Calculated properties

Compound  Symmetry  Case  Functional  Remark  Result  expt.
cesium lead copper fluoride Cs3Pb2CuF9  C2/m, #12  -  r2SCAN  -  calculated direct band gap 1.03 eV; calculated SOC-corrected band gap 1.01 eV  -
WSiO5  C2/c, #15  -  r²SCANh  -  calculated direct band gap 3.71 eV; calculated SOC-corrected band gap 3.65 eV; D_calc 5.54 g/cm^3; E_hull (compound itself excluded from the hull) 67 meV/atom  -
sodium platinum hydride Na2PtH6  Fm-3m, #225  -  GW (G0W0@r²SCAN)  -  calculated direct band gap 6.89 eV; quasiparticle weight at the valence band maximum 0.81; quasiparticle weight at the conduction band minimum 0.83; calculated SOC-corrected band gap 5.90 eV; calculated lowest direct bandgap including spin-orbit interaction 6.73 eV  -
cesium silver gold arsenide Cs4AgAuAs2  C2/m, #12  -  HSE06  -  calculated direct band gap 1.54 eV; calculated SOC-corrected band gap 1.46 eV; calculated lowest direct bandgap including spin-orbit interaction 1.50 eV  -
trigonal cesium antimony chloride  P321, #150  geometry from r2SCAN plus rVV10 nonlocal correlation  GLLB-SC  -  calculated direct band gap 3.61 eV  Cs3Sb2Cl9 (orthorhombic beta phase, Pnma): optical gap = 2.86 eV (UV-vis absorption)
strontium hafnium oxide Sr2HfO4  I41/acd, #142  -  HSE06  -  calculated direct band gap 5.59 eV; calculated SOC-corrected band gap 5.54 eV; calculated lowest direct bandgap including spin-orbit interaction 5.54 eV  -
Rb3DyY2Se6  C2/m  -  HSE06  4f levels left out  calculated direct band gap 3.26 eV  -
AgV(SO4)2  R-3, #148  -  HSE06  -  calculated direct band gap 3.49 eV  -